Within r²SCAN, Zr₂Ni₃Si [R3̄m] is found to have a quadrupole coupling size (Ni) of 5.35 MHz, a highest NQR line (Ni) of 2.82 MHz, a field gradient Vzz (Si) of 0.40 ×10²¹ V/m² and a field gradient's asymmetry (Si) of 0.00.

Mobile electrons in DyCuW₂O₈ [P1̄] was studied in HSE06, where its highest power factor over relaxation time (300 K) equals 8.8 ×10¹⁰ W/(m K² s), its highest power factor over relaxation time (600 K) equals 20 ×10¹⁰ W/(m K² s) and its highest power factor over relaxation time (900 K) equals 27 ×10¹⁰ W/(m K² s).

Within rev-vdW-DF2, monoclinic MoTe₂ (+2.25% shear strain between [001] and [010]) is found to have a density of states within about 0.4 eV of the Fermi level of 0.378 states/eV per atom, an energy relative to the unstrained cell of 1.087 meV/atom and a shear stress of 0.601 GPa.

As measured, AgCl (Fm-3m) has a highest zone-centre phonon of 105 cm⁻¹ (290 K, far-infrared reflection). Within HISS, AgCl [P6₃/mmc] (remark: without LO-TO splitting) is found to have a highest zone-center phonon of 229 cm-1.

Within r2SCAN+rVV10, S₂I₂O₁₁ [Pna2₁] is found to have an electron density of states mass of 3.8 m_e, an effective density of conduction states at 300 K of 1.9e+20 per cm³, a distance to the next conduction band of 0.00 eV, a hole mass of 10 m_e, a hole density of states mass of 9.7 m_e and an effective density of valence states at 300 K of 7.6e+20 per cm³.

SrPtBr6 [C2/c] was studied in r2SCAN+rVV10 shifted to the HSE06 gap, where its refractive index at long wavelengths equals 2.29, its electronic permittivity equals 5.25, its refractive index at 589 nm equals 2.56, its birefringence at long wavelengths equals 0.100, its birefringence at 589 nm equals 0.247 and its onset of direct absorption at 1 per μm equals 2.49 eV.

Within r2SCAN + SOC, holes in Y2Hf2O5Se2 [I4/mmm] is found to have a Seebeck coefficient at 300 K (doping 1e+18 per cm³) of 470 μV/K, a Seebeck coefficient at 300 K (doping 1e+19 per cm³) of 272 μV/K, a Seebeck coefficient at 300 K (doping 1e+20 per cm³) of 85 μV/K and a Seebeck coefficient at 300 K (doping 1e+21 per cm³) of 20 μV/K.

Within r²SCAN, ZrGa₂Al₃ [C2/c] is found to have an interband ε2 (0.5 eV) of 83, an interband ε2 (0.75 eV) of 68, an interband ε2 (1 eV) of 58, an interband ε2 (1.25 eV) of 41, an interband ε2 (1.5 eV) of 39 and an interband ε2 (2 eV) of 33.

NiRu₂IrAl₄ [R3̄m] was studied in r²SCAN, where its interband ε2 (3 eV) equals 9.9 and its interband ε2 (5 eV) equals 6.5.

Interstitial H in stannite Cu2ZnSiTe4 [I-42m] was studied in r2SCAN+rVV10 with HSE06 band edges, where its transition level above valence band (+1/-1) equals 0.29 eV and its transition level below conduction band (+1/-1) equals 0.74 eV.

HfZr₂Au [P4/mmm] was studied in r²SCAN (remark: metallic, and in good metals electrons carry most of the heat), where its bulk over shear modulus equals 2.31, its longitudinal sound speed equals 4.16 km/s, its transverse sound speed equals 2.18 km/s, its mean sound speed equals 2.44 km/s, its Debye temperature equals 262 K and its minimum lattice thermal conductivity equals 0.62 W/(m K).

C₁₇H₁₅IN₂O [C2] was studied in r2SCAN+rVV10, where its nearest neighbours (C–H) equals 1.08 Å, its nearest neighbours (C–O) equals 1.22 Å, its nearest neighbours (C–N) equals 1.30 Å, its nearest neighbours (C–C) equals 1.38 Å and its nearest neighbours (C–I) equals 2.10 Å.

Se in place of Si at the interface of TiSi(001) on Si(111) (1.95×10¹⁴ per cm²) was studied in HSE06 (remark: the contact is strongly strained; a lone dopant may differ; an idealized interface; the same calculation in r2SCAN failed its lab check), where its segregation energy (from the interior of Si) equals -1.80 eV, its segregation energy (from the interior of TiSi) equals -1.04 eV and its partition energy (inside TiSi less inside Si) equals -0.76 eV.

CsCl-type RuSi [Pm3̄m] was studied in r2SCAN-L, where its density of states within about 0.2 eV of the Fermi level equals 0.143 states/eV per atom.

Within r²SCAN, Ti₃ZnN [Cmcm] is found to have a mean on site force constant (Ti) of 196 N/m, a mean on site force constant (Zn) of 119 N/m and a mean on site force constant (N) of 242 N/m.

Ge₃Se₂S [C2/m] was studied in r2SCAN + SOC (remark: The undoped crystal's own electrons and holes change the coefficient by 10 μV/K or more up to 10¹⁸ per cm³ at 300 K, up to 10¹⁹ at 600 K and up to 10¹⁹ at 900 K, and the second set's often at heavier doping and lower temperature too. Those values hang on the overlap, and on giving electrons and holes the same relaxation time. r2SCAN can close a real gap. HSE06 gives these bands a gap of 0.15 eV), where its undoped Seebeck coefficient with scattering by density of states (300 K) equals 82 μV/K, its undoped Seebeck coefficient with scattering by density of states (600 K) equals 71 μV/K and its undoped Seebeck coefficient with scattering by density of states (900 K) equals 62 μV/K.

Within r²SCAN, Ti₅GaTe₂ [I4/mcm] is found to have a plasma frequency of 2.56 eV, a rms Fermi velocity of 2.32 ×10⁵ m/s, a resistivity times mean free path of 19.0 ×10⁻¹⁶ Ω m², a lowest plasma frequency of 2.16 eV, a highest plasma frequency of 3.22 eV and a resistivity times mean free path along best axis of 13.0 ×10⁻¹⁶ Ω m².

NiRh4CuAl2 [P4/mmm] was studied in r²SCAN, where its colour CIELAB (L*) equals 82, its colour CIELAB (a*) equals 0.00, its colour CIELAB (b*) equals 4 and its colour CIELAB (C*) equals 4.

Pmc21 AlInN2(100) [wurtzite (11-20)] on P21/m ZrSe3(001) was studied in r2SCAN+rVV10 with HSE06 band edges, where its valence offset (film less substrate) equals 0.31 eV and its conduction offset (film less substrate) equals 1.88 eV.

The point defect Rh_Sb in Sr₂RhSbO₆ [P2₁/c] was studied in r2SCAN with HSE06 band edges (remark: further charges may be stable), where its relaxation energy (hole capture at charge -1) equals 0.21 eV, its mean phonon energy (hole capture at charge -1) equals 40 meV, its lower bound on the Huang Rhys factor (hole capture at charge -1) equals 5.3 and its emission width at 300 K (hole capture at charge -1) equals 0.27 eV.

Within PET-MAD-S 1.6 (machine-learned potential), BaSrGa₂F₁₀ [C2] is found to have a formation energy of -3.48 eV/atom.

Within r²SCAN, the point defect Sb_Ge in Ge₃₃.₃₃O₆₆.₆₇ glass (mean over sites) (remark: the same calculation in HSE06 failed its lab check; a learned potential made the glass) is found to have a transition level above valence band (+1/0) of 2.29 eV, a transition level above valence band (0/-1) of 2.27 eV and a transition level above valence band (+1/-1) of 2.28 eV.

Within r2SCAN+rVV10, C₁₅H₂₄Cl₂FeN₂₄O₈ [R3] is found to have an electron mass (in the ab plane) of 11 m_e and an electron mass (along c) of 9.2 m_e.

SrPdP₂O₇ [Imma] was studied in r2SCAN + SOC (remark: The undoped crystal's own electrons and holes change the coefficient by 10 μV/K or more up to 10¹⁹ per cm³ at 900 K, and the second set's often at heavier doping and lower temperature too. Those values hang on the gap, and on giving electrons and holes the same relaxation time. r2SCAN usually makes a gap too narrow. HSE06 gives these bands a gap of 2.55 eV), where its undoped Seebeck coefficient (600 K) equals 692 μV/K and its undoped Seebeck coefficient (900 K) equals 511 μV/K.

Within r²SCAN, the neutral point defect Br_Cl in a sheet of AgBrCl (36-atom cell, from the pure elements) is found to have a formation energy of 0.10 eV.

The point defect Ag_Mg in Ag₂MgSiTe₄ [I4̄2m] (in the growth that favours it most) was studied in r2SCAN+rVV10 with HSE06 band edges, where its formation energy with Fermi level at valence band top (charge 0) equals 0.43 eV and its formation energy with Fermi level at valence band top (charge -1) equals 0.57 eV.

Sr₄Pd₂Ag₅ [P2/m] was studied in r²SCAN, where its elastic constant (C44) equals 23.2 GPa, its elastic constant (C55) equals 12.4 GPa, its elastic constant (C66) equals 22.2 GPa, its elastic constant (C15) equals -10.6 GPa, its elastic constant (C25) equals 0.5 GPa and its elastic constant (C35) equals -2.2 GPa.

Within optB88-vdW, Zr3Se [Cmcm] (remark: doubtful: it includes the strain energy of another functional's geometry) is found to have a formation energy of -0.71 eV/atom.

Within PET-OMAD-S (machine-learned potential), Sc3GaN4 [Cmmm] (remark: without LO-TO splitting) is found to have a highest zone-center phonon of 673 cm-1.

Within r²SCAN, TaVMo₃ [Cmcm] is found to have a field gradient Vzz (Ta) of 1.54 ×10²¹ V/m², a field gradient's asymmetry (Ta) of 0.78, a quadrupole coupling size (Ta) of 118 MHz, a highest NQR line (Ta) of 23.7 MHz, a field gradient Vzz (V) of -0.82 ×10²¹ V/m² and a field gradient's asymmetry (V) of 0.13.

Within r2SCAN+rVV10, InGa₂S₃ [Pnnm] (temperature: 300) is found to have a lattice thermal conductivity along c at 300 K by the Boltzmann equation in r2SCAN of 14.51 W/(m K).

Gd₃WO₆Cl₃ [P6₃/m] (at 300 K) was studied in r²SCAN, where its median speed (heat carriers along the best direction) equals 2.0 km/s and its median lifetime (heat carriers along the best direction) equals 4.4 ps.